Calculations on alpha-diplatinum silicide (under uniaxial strain of +0.75% in the [100] direction) with GGA-PBEsol yield a resistivity at 300 K of 4.3 μΩ cm. Experiment gives Pt2Si (I4/mmm) a resistivity of 35.2 μΩ cm (film, 295 K, four-point probe).
Calculations on Al4 Co3 Os1 (#229) with GGA-PBEsol yield a bulk modulus of 208 GPa.
With r²SCAN, we obtain for B3 Hg1 O5 (#2) a formation energy of -2.15 eV per atom.
Calculations on a (0 1 1)-oriented Ba1 In2 Te4 surface (#66) with r2SCAN+rVV10 yield a surface ionization energy of 5.76 eV.
With r²SCAN, we obtain for Au1 Cs5 Sn4 (#9) a density of 4.20 g/cm³, an energy above competing phases of 46 meV/atom and a cohesive energy of 2.35 eV/atom.
Calculations on Co1 Fe1 H2 O4 (#14) (element: Fe) with PBEsol+U+V (U and V by linear response) yield a largest moment of an atom by PBEsol+U+V of 3.88 μB.
Calculations on Br5 In4 Na1 (#71) with HSE yield a calculated least direct gap of 1.77 eV.
Calculations on B2 PdCu (+2.4% equibiaxial strain in (001)) with GGA-PBEsol yield a resistivity times mean free path, ρλ (along c) of 8.098 10⁻¹⁶ Ω m², an energy relative to the unstrained cell of 4.806 meV/atom and a mean in-plane stress, positive in tension of 2.303 GPa.
Calculations on cubic perovskite cesium magnesium fluoride with HSE yield an electronic permittivity of 2.32, a lowest optical vibration at Γ of 149 cm⁻¹ and a highest vibration at Γ, with the longitudinal shift of 427 cm⁻¹.
With GGA-PBE, we obtain for Ir1 Te1 Th2 (#194) a volume of 29.6 Å³ per atom.
With r2SCAN+rVV10, we obtain for Al2 Ca1 Se4 (#166) a volume of 25.7 Å³ per atom.
With PBE+D3(BJ), we obtain for a 2D sheet of S3 Te1 V1 W1 (#31) (N = 2 layers) a cleavage energy of 0.65 J/m².
Calculations on LiP4 (C2/m) with r²SCAN yield a calculated band gap of 0.76 eV.
With r²SCAN, we obtain for Co2CuBe3 (P4/mmm) (no spin) a density of 6.54 g/cm³, a cohesive energy of 4.32 eV/atom and a states at Fermi level of 0.31 per eV per atom.
Calculations on Ge1 Mg1 O2 (#129) with DFT-LDA yield a mean electron effective mass of 0.46 electron masses.
Calculations on Ge1 Mn1 Pd1 (#189) with r²SCAN yield a formation energy of -0.40 eV per atom.
Calculations on Bi1 O3 Rb1 (#221) with PBEsol with the coupling to phonons yield a Sommerfeld coefficient γ of 15.73 mJ/(mol K²).
With r²SCAN, we obtain for Bi1 H1 Hg1 Sr1 (#156) a density of 8.19 g/cm³, an energy above competing phases of 55 meV/atom and a cohesive energy of 2.19 eV/atom.
With r2SCAN, averaged at 300 K, we obtain for zinc imide (#29) a mean hole mass of 0.61 mₑ.
With DFT-LDA, we obtain for BaCaZr2O6 (Amm2) (on the lattice of BaSrZr2O6) a calculated band gap of 3.20 eV.
With PBE+D3(BJ), we obtain for B2 MgAg (#221) (+1.5% equibiaxial strain in (001)) (remark: doubtful: the k-mesh, or the interpolation on it, may be too coarse) a lowest optical phonon at the zone centre (negative if imaginary) of 210.9 cm⁻¹.
With GGA-PBEsol, we obtain for VRe (Pm-3m) a phonon-limited resistivity at 300 K along the best direction of 9.22 μΩ cm, a ratio of the highest to the lowest resistivity by direction of 1.00 and a resistivity at 300 K of a square wire 8 nm wide of 21.3 μΩ cm.
With r²SCAN, we obtain for Ag1 Au2 Sn1 (#187) a volume of 21.8 Å³ per atom.
Calculations on ordered HfNiSn0.5Ge0.5 (#115) with GGA-PBEsol yield a shear modulus (Hill average) of 86.90 GPa, a Young's modulus (Hill average) of 218.1 GPa, a highest zone-centre vibration of the computed cell of 260.3 cm⁻¹, an energy of mixing from HfNiSn and HfNiGe in the F-43m structure of 26.03 meV/atom, a Poisson's ratio (Hill average) of 0.255 and a longitudinal speed of sound in a polycrystal of 4.970 km/s.